DFT results

When LiPd<sub>6</sub>Pt (space group Fm-3m, No. 225) is calculated with r2SCAN, the distance to the convex hull is 0.0 meV atom⁻¹, the crystal binding energy relative to isolated atoms is 4.18 eV/atom, the D(E<sub>F</sub>) is 1.33 per eV per atom, the Sommerfeld constant without mass enhancement is 25.12 mJ/(mol K²), the ρ is 11.95 g/cm^3 and the ΔE<sub>f</sub> with SOC is -0.197 eV/atom.

We ran PBEsol+DMFT on Fe<sub>2</sub>AlSi (space group P4/mmm, No. 123) (under biaxial strain of -3.6% in the (100) plane) and found that its coefficient of the T-linear term in the electronic heat capacity is 9.156 mJ/(mol K²).

We ran r2SCAN on LaRh<sub>3</sub>Pd<sub>2</sub> (space group P6/mmm, No. 191) and found that its distance to the convex hull is 62 meV atom⁻¹, its crystal binding energy relative to isolated atoms is 5.17 eV/atom, its D(E<sub>F</sub>) is 0.79 per eV per atom, its Sommerfeld constant without mass enhancement is 11.22 mJ/(mol K²) and its ρ is 10.33 g/cm^3.

We ran r2SCAN+U+rVV10 on Mn<sub>2</sub>H<sub>2</sub>I<sub>7</sub> (space group P1, No. 1) and found that its distance to the convex hull is 77 meV atom⁻¹, its D(E<sub>F</sub>) is 0.18 per eV per atom, its Sommerfeld constant without mass enhancement is 4.6 mJ/(mol K²), its ρ is 4.68 g/cm^3 and its ΔE<sub>f</sub> with SOC is -0.377 eV/atom.

We ran r2SCAN on BaAl<sub>2</sub>S<sub>4</sub> (space group I422, No. 97) and found that its entropy at 298.15 K is 197.61 J/(mol K).

When amorphous Co41B24Ta20Fe15 is calculated with r2SCAN (remark: a learned potential made the glass), the phonon entropy at 300 K is 3.13 k_B per atom and the E<sub>ZPE</sub> is 49.5 meV atom⁻¹.

When TlBr (Pm-3m) is measured, the heat capacity is 12.07 cal/(mol K) (298.15 K). When rock-salt TlBr (space group Fm-3m, No. 225) is calculated with r2SCAN+rVV10, the isochoric molar heat capacity at 50 K is 39.6 J/(mol K), the isochoric molar heat capacity at 100 K is 46.8 J/(mol K), the isochoric molar heat capacity at 200 K is 49.0 J/(mol K), the isochoric molar heat capacity at 298 K is 49.6 J/(mol K), the isochoric molar heat capacity at 600 K is 49.8 J/(mol K) and the isochoric molar heat capacity at 1000 K is 49.8 J/(mol K).

We ran r2SCAN+rVV10 on SbSe glass (atomic ratio Sb:Se = 6:94) (remark: a learned potential made the glass) and found that its phonon entropy at 300 K is 5.42 k_B per atom and its E<sub>ZPE</sub> is 23.5 meV atom⁻¹.

When Mg<sub>3</sub>HfCo<sub>8</sub> (space group P3m1, No. 156) is calculated with PBEsol+DMFT, the coefficient of the T-linear term in the electronic heat capacity is 55.33 mJ/(mol K²).

When ScMgAu<sub>2</sub>Al<sub>2</sub> (space group P-3m1, No. 164) is calculated with r2SCAN, the distance to the convex hull is 26 meV atom⁻¹, the crystal binding energy relative to isolated atoms is 3.94 eV/atom, the D(E<sub>F</sub>) is 0.37 per eV per atom, the Sommerfeld constant without mass enhancement is 5.22 mJ/(mol K²), the ρ is 8.05 g/cm^3 and the ΔE<sub>f</sub> with SOC is -0.678 eV/atom.

When CaZn<sub>2</sub>N<sub>2</sub> (space group P-3m1, No. 164) is calculated with r2SCAN, the phonon entropy S<sub>ph</sub>(50 K) is 6.0 J/(mol K), the phonon entropy S<sub>ph</sub>(100 K) is 27.0 J/(mol K), the phonon entropy S<sub>ph</sub>(200 K) is 74.0 J/(mol K), the phonon entropy S<sub>ph</sub>(298 K) is 112.0 J/(mol K), the phonon entropy S<sub>ph</sub>(600 K) is 191.0 J/(mol K) and the phonon entropy S<sub>ph</sub>(1000 K) is 252.5 J/(mol K).

We ran r2SCAN on solid PdSn<sub>4</sub> and found that its volume change relative to the constituent elements is -3.63 %, its formation enthalpy is -121.10 kJ/mol, its E<sub>hull</sub> (compound itself excluded from the hull) is 0.30 kJ/mol, its Young modulus is 69.300 GPa, its inverse volume compressibility is 65.0 GPa and its G is 26.2 GPa.

When MoW<sub>2</sub>AlN<sub>4</sub> (space group P3m1, No. 156) is calculated with PBEsol+DMFT, the coefficient of the T-linear term in the electronic heat capacity is 13.600 mJ/(mol K²).

We ran PBEsol+DMFT on TaW2Ti (space group Pm) and found that its coefficient of the T-linear term in the electronic heat capacity is 10.632 mJ/(mol K²).

We ran PBEsol+DMFT on Co<sub>2</sub>ZnGe (space group P4/mmm, No. 123) and found that its coefficient of the T-linear term in the electronic heat capacity is 7.884 mJ/(mol K²).

When TiBr3 (R-3) is measured, the heat capacity is 101.7 J/(mol K) (298.15 K, evaluated compilation). When beta-TiBr<sub>3</sub> is calculated with r2SCAN+U+rVV10, the isochoric molar heat capacity at 50 K is 42.4 J/(mol K), the isochoric molar heat capacity at 100 K is 71.6 J/(mol K), the isochoric molar heat capacity at 200 K is 90.4 J/(mol K), the isochoric molar heat capacity at 298 K is 95.2 J/(mol K), the isochoric molar heat capacity at 600 K is 98.8 J/(mol K) and the isochoric molar heat capacity at 1000 K is 99.2 J/(mol K).